DFT results

Th2S3 (space group Pnma) was studied in optB86b-vdW, where its V/N equals 23.0 Å3/atom. Measurements on it find a volume of 23.61 Å³/atom (diffraction).

Within DFT-PBEsol, TiPbO3 (space group P21/m, monoclinic) is found to have a V/N of 15.2 Å3/atom. When TiPbO3 (P4mm) is measured, the volume is 12.67 Å³/atom (158 K, diffraction).